* Mg₂LiP₂ (I4/mmm, no. 139): DFT-PBEsol DOS within ~0.2 eV of EF 0.356 states/eV per atom, Drude ħω_p (rms average over x, y and z) 3.796 eV, free-carrier plasma energy in the ab plane 3.711 eV, ωp ∥ c 3.962 eV, bulk resistivity × MFP, directional mean 18.87 10⁻¹⁶ Ω m², product of resistivity and electron mean free path in the ab plane 19.67 10⁻¹⁶ Ω m²
* ordered Zr₀.₂₅Ti₀.₇₅Si₂ (Cm, no. 8), Hf_Ti defect (site 2 of 2), sublattice concentration 1/6: DFT-PBEsol cell parameter a 7.171 Å, lattice constant b 7.199 Å, lattice constant c 7.144 Å, ⟨dNN⟩ (dopant site, 10-fold coordination) 2.718 Å, volume change per atom 1.824 %
* fluorite-type PtGa2 (Fm-3m), +3.38% shear strain between [110] and [001]: PET-OMat-S (machine-learned potential) lowest Γ-point phonon frequency excluding acoustic modes (imaginary reported as negative) 147.6 cm-1
* NiRu (R-3m, no. 166): SevenNet-l3i5 (machine-learned potential) V/N 12.7 A^3/atom
* PbCo₂P₂ (I4/mmm, no. 139): DFT-r2SCAN (remark: the magnetic order is undecided) magnetization M 0.00 μB per atom
* lead(IV) fluoride (PbF₄) (I4/mmm, no. 139): DFT-HSE06 V/N 15.9 A^3/atom; vs experimental value: volume = 14.48 Å³/atom (diffraction)
* C15 Zn₂Mg (Fd-3m, no. 227): DFT-PBEsol formation energy per atom -0.14 eV/atom; vs experimental value: Zn2Mg (ε): formation enthalpy = -32.7 kJ/mol
* CuAu-ordered Ga₀.₅Al₀.₅N: DFT-PBEsol single-crystal elastic constant C13 152.3 GPa, single-crystal elastic constant C33 274.4 GPa, single-crystal elastic constant C44 162.0 GPa, Poisson's ratio νH in the Hill approximation 0.259, empirical Vickers hardness estimate 16.83 GPa, aggregate compressional wave velocity VP 8.506 km/s
* ZnLiI₅ (P2, no. 3): DFT-r2SCAN formation energy per atom -0.64 eV/atom
* GaAl3As4 (Amm2), +1.5% uniaxial strain along [100]: r²SCAN+D3(BJ)-ATM static relative permittivity 11.0
* CaYFe2Ni2Ge2Si2 (P-4m2): DFT-r2SCAN shear modulus G 56 GPa, E-modulus 143 GPa
* Pb₃GeS₄ (R3m, no. 160): DFT-r2SCAN conduction-band effective mass 0.21 mₑ
* TaNbNi2Al4 (Cm), at 5 GPa: DFT (LDA) computed E_gap 0.00 eV
* ZrLaN₂ (R-3m, no. 166): r²SCAN+rVV10 formation energy per atom -1.84 eV/atom
* NiHgF₆ (R-3m, no. 166): DFT-r2SCAN volumetric mass density 6.72 g cm⁻³, decomposition energy (negative if stable) 43 meV/atom, energy of cohesion 2.95 eV/atom
* CuGaGe2P4 (P-42c): DFT-r2SCAN proportion of κL due to wave-like phonon tunnelling at room temperature (Boltzmann equation, r2SCAN) 0.0 %, lattice thermal conductivity anisotropy ratio κ_max/κ_min at room temperature (BTE, r2SCAN) 1.06, minimum principal component of κph(300 K) from the BTE at the r²SCAN level 50.64 W/mK, average phonon linewidth-to-frequency ratio at room temperature from the Boltzmann transport equation with r2SCAN 0.6 %, κL along the highest-κ direction at room temperature (r2SCAN, BTE) 53.58 W/mK, Λ at κ_cum/κL = 0.5 (r2SCAN phonon BTE, 300 K) 439.8 nm
* ScPbO₂F (Imma, no. 74): DFT-r2SCAN formation energy per atom -2.90 eV/atom
* Eu₂H₂ICl (P4mm, no. 99): DFT-r2SCAN largest atomic magnetic moment 6.75 μB, magnetisation μ0M 1.23 T, ferromagnetic stabilization energy relative to the lowest competing magnetic order 2 meV per magnetic atom
* CsCl-type caesium bromide (Pm-3m, no. 221): r²SCAN+D3(BJ) V/N 39.4 A^3/atom
* AsTeI (P3m1, no. 156): DD-r²SCANH with spin-orbit coupling computed E_gap 1.01 eV
* OsCrLa₂O₆ (P2₁/c, no. 14): DFT-r2SCAN V/N 12.3 A^3/atom
* manganese silicon nitride (MnSiN₂) (I-42d, no. 122): DFT-r2SCAN V/N 10.8 A^3/atom; vs experimental value: MnSiN2 (Pna21): volume = 10.89 Å³/atom (diffraction)
* Ti₂CN (R-3m, no. 166): PBEsol with the coupling to phonons Sommerfeld coefficient 4.40 mJ/(mol K²)
* KNO3 (R3m): r²SCAN+rVV10 formation energy per atom -1.11 eV/atom; vs experimental value: KNO3 (niter, Pnma): formation enthalpy = -117.76 kcal/mol (298 K)
* cubic lanthanum dihydride, (001) plane strained biaxially by -1%: DFT-PBEsol electrical resistivity at 300 K 16.1 μΩ cm; vs experimental value: unstrained LaH2 (Fm-3m): resistivity = 30 μΩ cm (295 K)
* CdHSCl (Pmn2₁, no. 31): DFT (LDA) absorption length at 30.4 nm (TDDFT) 34.9 nm, absorption length at 58.4 nm (TDDFT) 15.2 nm, TD-DFT reflectivity R at λ = 30.4 nm 0.31 %, TD-DFT reflectivity R at λ = 58.4 nm 5.4 %, ratio of the absorption depth at 30.4 nm to that at 58.4 nm 2.3
* CaCd2P2 (P-3m1), +2.4% biaxial strain in the (0001) plane: PBE+D4 V/N 22.9 A^3/atom; vs experimental value: unstrained CaCd2P2 (P-3m1): volume = 22.28 Å³/atom (diffraction)
* CdGeO3 (I-4): DFT-r2SCAN volumetric mass density 4.93 g cm⁻³, decomposition energy (negative if stable) 97 meV/atom, energy of cohesion 4.24 eV/atom; vs experimental value: CdGeO3 (diopside type, C2/c): density = 5.7 g/cm³ (direct density measurement)
* AgMnO2 (C2/m), start: r²SCAN: G0W0@r²SCAN r2SCAN+G0W0 band gap 1.72 eV, spin-conserving Eg^dir (G0W0/r²SCAN) 1.86 eV, CBM exchange splitting ΔEex (G₀W₀/r²SCAN) 0.00 eV, quasiparticle spin splitting of the VB edge in r²SCAN-based G_0W_0 0.00 eV; vs experimental value: band gap = 1.43 eV (powder, indirect optical transition)
* rhombohedral perovskite lanthanum aluminum oxide: DFT-PBEsol V/N 10.8 A^3/atom; vs experimental value: volume = 11.05 Å³/atom (diffraction)
* Be₂CaP₂ (P-3m1, no. 164): PBEsol+D3(BJ) orientationally averaged effective hole mass (harmonic average) 0.263 mₑ
* HgCuK₄O₄ (Imma, no. 74): r²SCAN+rVV10 volumetric mass density 3.51 g cm⁻³, energy of cohesion 3.11 eV/atom, N(EF) 0.149 per eV per atom